Simulation summary

DD-r2SCANH run on LiNbO3-type MgTiO3 (R3c), -1.5% uniaxial strain along [0001], other dimensions held finished: calculated lowest direct band-gap energy E_dir = 5.790 eV; vs experiment: unstrained MgTiO3 (geikielite, R-3): band gap = 3.7 eV
TASK run on Be4SO3 (Amm2, #38), biaxial ε_∥ = -1%, (001) plane finished: calculated lowest direct band-gap energy E_dir = 4.544 eV
HSE run on low-temperature monoclinic BaBiO3 (P21/c), +1% biaxial strain in the (001) plane finished: calculated lowest direct band-gap energy E_dir = 1.748 eV
DD-r2SCANH run on KPN2 (Fd-3m, #227) finished: calculated lowest direct band-gap energy E_dir = 4.927 eV
GW (G0W0@r2SCAN) run on Ag2SiS3 (P21/c, #14), [010] axis strained uniaxially by +2% finished: calculated lowest direct band-gap energy E_dir = 2.648 eV
HSE run on HfSnGe2O8 (Imm2, #44) finished: calculated lowest direct band-gap energy E_dir = 3.538 eV
DD-RSH-CAM run on sodium gallate (R-3m, #166), biaxial ε_∥ = +1%, (0001) plane finished: calculated lowest direct band-gap energy E_dir = 7.027 eV
MN12-SX run on LaScCu2O4 (P-3m1, #164) finished: calculated lowest direct band-gap energy E_dir = 3.664 eV
HSE run on PdSiSe3 (C2/m, #12), +2% uniaxial deformation along [100], cell otherwise fixed finished: calculated lowest direct band-gap energy E_dir = 2.173 eV
SCAN0 run on HgSe (P3221), -2.25% uniaxial strain along [1-100] finished: calculated lowest direct band-gap energy E_dir = 2.877 eV; vs experiment: unstrained HgSe (F-43m): band gap = 0.0 eV (zero-gap material)
HSE06+D3(BJ) run on TeOBr2 (Pca21, #29) (remark: doubtful: it relaxed to a cell whose proportions differ from the given one's by over 8%) finished: calculated lowest direct band-gap energy E_dir = 3.143 eV
HSEsol run on IrSiTe (010) (P21/c, #14), 6.3 Å thick film finished: calculated lowest direct band-gap energy E_dir = 0.592 eV
LDA run on wurtzite BP (P63mc), -1% biaxial strain in the (0001) plane finished: calculated lowest direct band-gap energy E_dir = 2.795 eV; vs experiment: BP (F-43m): smallest direct gap = 4.25 eV (film, photo- and electroreflectance)
HSE run on SrHOI (C2/m), on the lattice of SrHOBr finished: calculated lowest direct band-gap energy E_dir = 5.432 eV
rVV10 run on C26H16O2 (P21/c, #14), under biaxial strain of +3% in the (010) plane, other dimensions fixed finished: calculated lowest direct band-gap energy E_dir = 1.839 eV
evGW0@r2SCAN run on silver metaphosphate (C2/m, #12) finished: calculated lowest direct band-gap energy E_dir = 2.441 eV
HSE run on Sn2HfF8 (C2/m, #12), biaxial ε_∥ = +1.5%, (001) plane finished: calculated lowest direct band-gap energy E_dir = 5.248 eV
B1WC run on nitrogen (Cmcm, #63), [010] axis strained uniaxially by +3% finished: calculated lowest direct band-gap energy E_dir = 9.278 eV; vs experiment: N2 (Pa-3): optical gap = 8.5 eV (film, 6 K, VUV absorption)
HSE run on CdY2PbO6 (R3, #146) finished: calculated lowest direct band-gap energy E_dir = 2.950 eV
DSH run on corundum-type indium(III) oxide (R-3c, #167), [1-100] axis strained uniaxially by -1.5% finished: calculated lowest direct band-gap energy E_dir = 3.540 eV; vs experiment: unstrained In2O3 (Ia-3): band gap = 2.6 eV
sX-LDA run on Ni2In-type calcium fluoride finished: calculated lowest direct band-gap energy E_dir = 8.374 eV; vs experiment: CaF2 (fluorite, Fm-3m): smallest direct gap = 11.7 eV (single crystal, Γ15-Γ1 interband transition, above exciton peak, reflection spectra)
GGA-PBEsol run on Zn4P6N12S (I-43m, #217), -4.5% uniaxial deformation along [111], cell otherwise fixed finished: calculated lowest direct band-gap energy E_dir = 4.383 eV
r²SCAN run on BaSeI (Immm, #71) finished: calculated lowest direct band-gap energy E_dir = 2.452 eV
HSE run on Cu2CdSnSeTe3 (Cm, #8), [100] axis strained uniaxially by -1% finished: calculated lowest direct band-gap energy E_dir = 0.599 eV